Calculated properties

Ga4Se3S (Cm), free-standing 2D crystal, number of layers: 1 by r2SCAN+D3(BJ) -> cleavage energy 0.26 J/m2
TaNbO5 (P2/m), N substituting for O (next to 2 Nb), 1 in 20 by DFT-r2SCAN -> net spin moment of the cell 1 μB, largest spin moment on one atom 0.536 μB
Ca6GeN2Se (Cmmm) by DFT-r2SCAN -> electron mass in the lightest direction 0.16 mₑ, electron mass in the heaviest direction 0.83 mₑ, density-of-states mass of the electrons 0.35 mₑ, electrons' distance to the next band at their edge 0.18 eV, electrons' least distance to the next band, among the states near their edge 0.13 eV, hole mass in the lightest direction 0.14 mₑ
anatase titanium dioxide, under 3 GPa pressure by DFT (LDA) (remark: without LO-TO splitting) -> top optical phonon 659 cm-1; vs expt.: TiO2 (anatase, I41/amd) at ambient pressure: highest zone-centre phonon = 639 cm⁻¹ (powder, Raman)